[r2SCAN] orthorhombic YFe4Si (space group Cmmm, No. 65): nearest neighbours (Fe–Fe) = 2.46 Å, nearest neighbours (Fe–Si) = 2.48 Å, nearest neighbours (Y–Fe) = 2.88 Å
[PET-OMAD-S (machine-learned potential)] triclinic TeS (space group P1, No. 1), at 1.5 GPa: volume = 25 Å³/atom
[PBEsol] cubic Laves phase ZrCo2, -1.6% uniaxial strain along [001]: volume = 13 Å³/atom; vs experiment: unstrained ZrCo2 (Fd-3m): volume = 13.89 Å³/atom (diffraction)
[r2SCAN] monoclinic Mg2In12Sn5 (space group C2/m, No. 12): computed band gap = 0.0 eV
[r2SCAN+rVV10] orthorhombic SrGdAuSe3 (space group Cmcm, No. 63): energy above hull = 36 meV/atom, cohesive energy = 4.71 eV/atom, density = 7.43 g/cm³, formation energy with spin-orbit coupling = -1.680 eV/atom
[r2SCAN+rVV10 with HSE06 band edges] monoclinic Al4(P2S6)3 (space group C2, No. 5), vacancy on the P sublattice (V_P), site 4c at 0.19 0.19 0.17 (remark: further charges may be stable): unpaired electrons (charge +1) = 0.00, unpaired electrons (charge 0) = 1, unpaired electrons (charge -1) = 0.00
[r2SCAN] monoclinic Mg3Sc4S8 (space group C2/m, No. 12): volume = 19 Å³/atom
[r2SCAN] BaSr2Ge3O9 (space group P-1): shear modulus = 35.0 GPa, Young's modulus = 89.7 GPa, Poisson ratio = 0.28, density = 4.82 g/cm³, hydrostatic bulk modulus = 68.3 GPa, universal anisotropy index = 0.50
[HSE06] hexagonal CaNb3Se6 (space group P6_3/mcm, No. 193): computed band gap = 0.0 eV
[r2SCAN] eulytite (bismuth orthosilicate): vibrational free energy (50 K) = 74 meV/atom, vibrational free energy (100 K) = 71 meV/atom, vibrational free energy (200 K) = 60 meV/atom, vibrational free energy (298 K) = 41 meV/atom, vibrational free energy (600 K) = -50 meV/atom, vibrational free energy (1000 K) = -225 meV/atom
[r2SCAN+rVV10] orthorhombic Y2Sn3Sb (space group Amm2, No. 38): bulk modulus = 66 GPa
[r2SCAN+U] triclinic Mg2MnAsO6 (space group P1, No. 1), at 600 K: median free path (heat carriers) = 18 nm, median speed (heat carriers) = 4.5 km/s, median lifetime (heat carriers) = 3.5 ps
[r2SCAN] Zn2In3Ga4 (space group C2/m): plasma frequency = 7.51 eV, rms Fermi velocity = 11.0 ×10⁵ m/s, resistivity times mean free path = 10.0 ×10⁻¹⁶ Ω m², lowest plasma frequency = 6.84 eV, highest plasma frequency = 8.08 eV, resistivity times mean free path along best axis = 8.68 ×10⁻¹⁶ Ω m²
[G₀W₀@r2SCAN] tetragonal ordered Hg0.4Cd0.4Zn0.2Se (space group I-4m2, No. 119): computed excess of the least direct gap over the band gap by G0W0, before the exciton = 0.00 eV
[MACE-MPA-0 (machine-learned potential)] orthorhombic Ce2N2Cl5 (space group Cmmm, No. 65), at 4 GPa: volume = 25 Å³/atom
[PBEsol+DMFT at 600 K with a fixed double counting] tetragonal CaCoC (space group P4_2/mmc, No. 131), double counting: fixed, bands: pbesol, kelvin: 600: magnetic ions' share of the states at the poorer edge of the gap by DMFT, taken as 0 if there is no gap or a wide band sets it = 0.00 %